Laboratory data

CoTa2O6 (trirutile, P42/mnm, Z = 2) by measurement -> cell volume V 204.9 Å³, or 11.39 Å³ per atom
Pu (ε (bcc), Im-3m, 2 atoms per cell, 763 K) by measurement -> cell volume V 47.99 Å³, or 24.00 Å³ per atom
HfF4 (C2/c, Z = 12, diffraction) by measurement -> cell volume V 713.5 Å³, or 11.89 Å³ per atom
K2HC3N3O3 (Cmcm, Z = 4, 293 K, diffraction) by measurement -> cell volume V 597.4 Å³, or 12.45 Å³ per atom